Reported measurements

[experimental] Ba2TcO4 (I4/mmm, 14 atoms per cell, X-ray powder diffraction): unit cell volume = 215.6 Å³, or 15.40 Å³ per atom
[experimental] C6H5O3NSF4 (P21/c, 80 atoms per cell, 293 K, diffraction): unit cell volume = 942.5 Å³, or 11.78 Å³ per atom
[experimental] Rb2PdCl6 (cubic, Fm-3m, 36 atoms per cell): unit cell volume = 961.5 Å³, or 26.71 Å³ per atom
[experimental] H3C2O (P21/c, Z = 16, 180 K, diffraction): unit cell volume = 859.9 Å³, or 8.96 Å³ per atom
[experimental] ErAgGe (P-62m, 9 atoms per cell, diffraction): unit cell volume = 180.1 Å³, or 20.01 Å³ per atom
[experimental] PrRu4Sb12 (filled skutterudite, Im-3, Z = 2): unit cell volume = 795.3 Å³, or 23.39 Å³ per atom
[experimental] CsAu (Pm-3m, Z = 1, diffraction): unit cell volume = 77.42 Å³, or 38.71 Å³ per atom
[experimental] KCl (Fm-3m, 8 atoms per cell, calibration standard): unit cell volume = 249.1 Å³, or 31.14 Å³ per atom